DFT-LDA predicts that the Nb-Ru-Al compound NbRu2Al (Fm-3m) has an electronic density of states near the Fermi level (within about 0.2 eV) of 0.093 states/eV per atom.
WC gives rutile-type osmium dioxide (at a pressure of 15 GPa) an electronic density of states near the Fermi level (within about 0.2 eV) of 0.419 states/eV per atom.
DFT-LDA predicts that In5NAs4 (R3m) has an electronic density of states near the Fermi level (within about 0.2 eV) of 0.109 states/eV per atom.
DFT (PBEsol) gives the Al-Cu compound AlCu (P4/nmm) an electronic density of states near the Fermi level (within about 0.2 eV) of 0.234 states/eV per atom, a mean Fermi velocity ⟨v_F⟩ of 9.565 10⁵ m/s, an elastic modulus C11 of 115.5 GPa, an elastic modulus C12 of 125.6 GPa, an elastic modulus C13 of 91.73 GPa and an elastic modulus C33 of 236.5 GPa.
r2SCAN meta-GGA predicts that BiSbTe4 (P-6m2) has an electronic density of states near the Fermi level (within about 0.2 eV) of 0.660 states/eV per atom.
DFT (PBEsol) predicts that Ge3C (R3m) has an electronic density of states near the Fermi level (within about 0.2 eV) of 0.156 states/eV per atom and a mean Fermi velocity ⟨v_F⟩ of 4.422 10⁵ m/s.
DFT (PBE) gives the Zr-Ni compound Zr2Ni (I4/mcm) an electronic density of states near the Fermi level (within about 0.2 eV) of 1.088 states/eV per atom.
r2SCAN meta-GGA predicts that cubic lanthanum dihydride has an electronic density of states near the Fermi level (within about 0.2 eV) of 0.303 states/eV per atom, a mean Fermi velocity ⟨v_F⟩ of 5.353 10⁵ m/s, an orientationally averaged unscreened plasma frequency of 3.978 eV and a direction-averaged ρλ of 17.32 10⁻¹⁶ Ω m². When LaH2 (Fm-3m) is measured, the plasma energy is 3.88 eV (film, ellipsometry).
DFT-LDA gives TaP2 (P6/mmm) an electronic density of states near the Fermi level (within about 0.2 eV) of 0.625 states/eV per atom, a mean Fermi velocity ⟨v_F⟩ of 7.058 10⁵ m/s, an orientationally averaged unscreened plasma frequency of 9.379 eV, a Drude ħω_p (ab-plane component) of 9.148 eV, an intraband plasma energy for polarisation parallel to the c axis of 9.827 eV and a direction-averaged ρλ of 5.349 10⁻¹⁶ Ω m².
DFT (PBE) gives face-centered cubic platinum (at a pressure of 6 GPa) an electronic density of states near the Fermi level (within about 0.2 eV) of 1.833 states/eV per atom, a mean Fermi velocity ⟨v_F⟩ of 4.224 10⁵ m/s, an orientationally averaged unscreened plasma frequency of 8.729 eV and a direction-averaged ρλ of 3.516 10⁻¹⁶ Ω m². Experimentally, Pt (Fm-3m) at ambient pressure has a plasma energy of 5.1 eV.
DFT-LDA predicts that TiWRuCu (P4mm) has an electronic density of states near the Fermi level (within about 0.2 eV) of 0.486 states/eV per atom and a mean Fermi velocity ⟨v_F⟩ of 3.652 10⁵ m/s.
DFT (PBE) gives barium aluminum germanide (BaAlGe) (P-6m2) an electronic density of states near the Fermi level (within about 0.2 eV) of 0.539 states/eV per atom and a mean Fermi velocity ⟨v_F⟩ of 4.643 10⁵ m/s.
DFT (PBEsol) predicts that δ-AuSn (P63/mmc) has an electronic density of states near the Fermi level (within about 0.2 eV) of 0.326 states/eV per atom, a mean Fermi velocity ⟨v_F⟩ of 11.49 10⁵ m/s, an orientationally averaged unscreened plasma frequency of 7.385 eV, a Drude ħω_p (ab-plane component) of 7.612 eV, an intraband plasma energy for polarisation parallel to the c axis of 6.909 eV and a direction-averaged ρλ of 10.83 10⁻¹⁶ Ω m².
DFT (PBE) gives WC-type zirconium monotelluride (-1.2% [0001] uniaxial strain) (remark: doubtful) an electronic density of states near the Fermi level (within about 0.2 eV) of 0.173 states/eV per atom.
DFT (PBEsol) predicts that AlB2-type VB2 (P6/mmm) has an electronic density of states near the Fermi level (within about 0.2 eV) of 0.393 states/eV per atom, a mean Fermi velocity ⟨v_F⟩ of 5.021 10⁵ m/s, an orientationally averaged unscreened plasma frequency of 6.166 eV, a Drude ħω_p (ab-plane component) of 5.883 eV, an intraband plasma energy for polarisation parallel to the c axis of 6.696 eV and a direction-averaged ρλ of 7.102 10⁻¹⁶ Ω m².
DFT (PBEsol) gives InCu (P4/nmm) an electronic density of states near the Fermi level (within about 0.2 eV) of 0.380 states/eV per atom, a mean Fermi velocity ⟨v_F⟩ of 11.08 10⁵ m/s, an orientationally averaged unscreened plasma frequency of 9.741 eV, a Drude ħω_p (ab-plane component) of 9.707 eV, an intraband plasma energy for polarisation parallel to the c axis of 9.809 eV and a direction-averaged ρλ of 6.915 10⁻¹⁶ Ω m².
DFT (PBEsol) predicts that CaTl3 (Pm-3m) has an electronic density of states near the Fermi level (within about 0.2 eV) of 0.543 states/eV per atom, a mean Fermi velocity ⟨v_F⟩ of 8.987 10⁵ m/s, a G_H of 16.15 GPa, a Hill-averaged Young's modulus of 42.74 GPa, an elastic modulus C11 of 54.37 GPa and an elastic modulus C12 of 33.22 GPa.
DFT (PBEsol) gives the Sc-Pt compound ScPt (Pm-3m) (at the lattice parameters of ScRu) an electronic density of states near the Fermi level (within about 0.2 eV) of 0.573 states/eV per atom and a mean Fermi velocity ⟨v_F⟩ of 7.934 10⁵ m/s.
DFT (PBE) gives TiWIrCu (P4mm) an electronic density of states near the Fermi level (within about 0.2 eV) of 0.725 states/eV per atom and a mean Fermi velocity ⟨v_F⟩ of 2.511 10⁵ m/s.
r2SCAN meta-GGA predicts that the La-Cu compound LaCu2 (P6/mmm) has an electronic density of states near the Fermi level (within about 0.2 eV) of 0.583 states/eV per atom, a mean Fermi velocity ⟨v_F⟩ of 5.711 10⁵ m/s, an orientationally averaged unscreened plasma frequency of 5.261 eV, a Drude ħω_p (ab-plane component) of 5.654 eV, an intraband plasma energy for polarisation parallel to the c axis of 4.370 eV and a direction-averaged ρλ of 11.34 10⁻¹⁶ Ω m².
PW91 gives Si3C (Pmn2_1) an electronic density of states near the Fermi level (within about 0.2 eV) of 0.124 states/eV per atom.
AM05 gives NaO (sodium peroxide) (P4_2/mmc) (remark: doubtful: the k-mesh, or the interpolation on it, may be too coarse) an electronic density of states near the Fermi level (within about 0.2 eV) of 0.746 states/eV per atom and a mean Fermi velocity ⟨v_F⟩ of 2.278 10⁵ m/s.
DFT (PBEsol) predicts that the Li-Ga compound LiGa3 (Pm-3m) (at the lattice parameters of ScGa3) has an electronic density of states near the Fermi level (within about 0.2 eV) of 0.372 states/eV per atom and a mean Fermi velocity ⟨v_F⟩ of 11.86 10⁵ m/s.
DFT-LDA predicts that Nb2AlC MAX phase (P6_3/mmc) has an electronic density of states near the Fermi level (within about 0.2 eV) of 0.400 states/eV per atom.
WC predicts that the Ca-Tl compound CaTl (Pm-3m) (at the lattice parameters of CaHg) has an electronic density of states near the Fermi level (within about 0.2 eV) of 0.438 states/eV per atom.
DFT (PBE) predicts that tantalum titanium carbide (TaTi2C3) (P-3m1) has an electronic density of states near the Fermi level (within about 0.2 eV) of 0.260 states/eV per atom.
DFT (PBEsol) predicts that the (10-10) surface of PdNi (R-3m) (6.1 Å film) has an electronic density of states near the Fermi level (within about 0.2 eV) of 1.615 states/eV per atom, a DOS spin polarization near E_F of -73.58 % and a largest single-site spin moment (m_max) of 0.899 Bohr magnetons.
DFT (PBE) predicts that Ta2NbCrN4 (P3m1) (+3.6% biaxial strain in the (0001) plane, other dimensions held) (remark: doubtful) has an electronic density of states near the Fermi level (within about 0.2 eV) of 0.501 states/eV per atom, an energy relative to the unstrained structure of 44.54 meV/atom and an average in-plane normal stress (+ tensile, − compressive) of 14.85 GPa.
r2SCAN meta-GGA predicts that TaC (tantalum carbide) (P-62m) (at the lattice parameters of TaN) has an electronic density of states near the Fermi level (within about 0.2 eV) of 0.577 states/eV per atom, an orientationally averaged unscreened plasma frequency of 2.980 eV, a Drude ħω_p (ab-plane component) of 2.885 eV, an intraband plasma energy for polarisation parallel to the c axis of 3.162 eV, a direction-averaged ρλ of 12.84 10⁻¹⁶ Ω m² and an in-plane ρλ product of 14.20 10⁻¹⁶ Ω m². Experiment gives unstrained TaC (Fm-3m) a plasma energy of 7.9 eV (fit to optical phase data).
r2SCAN meta-GGA predicts that hcp silver has an electronic density of states near the Fermi level (within about 0.2 eV) of 0.276 states/eV per atom, a mean Fermi velocity ⟨v_F⟩ of 13.79 10⁵ m/s, an orientationally averaged unscreened plasma frequency of 9.231 eV, a Drude ħω_p (ab-plane component) of 9.229 eV, an intraband plasma energy for polarisation parallel to the c axis of 9.233 eV and a direction-averaged ρλ of 8.427 10⁻¹⁶ Ω m². Experiment gives Ag (Fm-3m) a plasma energy of 8.9 eV (Drude fit to optical data), a plasma energy of 9.12 eV (Drude model) and a plasma energy of 9.01 eV (from infrared optical properties).
DFT (PBEsol) gives the La-Pd compound LaPd2 (P6/mmm) (at the lattice parameters of LaCu2) an electronic density of states near the Fermi level (within about 0.2 eV) of 0.681 states/eV per atom, a mean Fermi velocity ⟨v_F⟩ of 3.850 10⁵ m/s, an orientationally averaged unscreened plasma frequency of 3.971 eV, a Drude ħω_p (ab-plane component) of 3.970 eV, an intraband plasma energy for polarisation parallel to the c axis of 3.972 eV and a direction-averaged ρλ of 13.58 10⁻¹⁶ Ω m².
vdW-DF-cx predicts that cubic lutetium dihydride (biaxial ε_∥ = +0.75%, (001) plane) has an electronic density of states near the Fermi level (within about 0.2 eV) of 0.192 states/eV per atom, a mean Fermi velocity ⟨v_F⟩ of 7.211 10⁵ m/s, an energy relative to the unstrained structure of 0.575 meV/atom and an average in-plane normal stress (+ tensile, − compressive) of 1.198 GPa.